molybdenum mononitride (space group P6₃/mmc) (cell parameters taken from NbN) was studied in r2SCAN+SOC, where its calculated band gap equals 0.0 eV. When unstrained MoN (P63mc) is measured, the band gap is 0 eV (a metal, no gap). Within BEEF-vdW, Sr3Ca3C6S2 (space group P21) is found to have a calculated band gap of 1.5 eV.